GeSiC₂ (space group P6̄m2, #187), +2.25% [112̄0]/[0001] shear strain by HSE06@PBE => theoretical band gap 2.1 eV
delafossite CuRhO₂ by DFT-PBEsol => theoretical band gap 0.6 eV [measured: band gap 1.9 eV (3-layer polytype, powder, absorption edge in diffuse reflectance)]
RhIr₃Al₄ intermetallic (space group I4/mmm, #139) by DFT (r2SCAN) => theoretical band gap 0.0 eV
Ba₂SiP₄ (space group I4̄2d, #122) by hybrid DFT (HSE06) => theoretical band gap 1.5 eV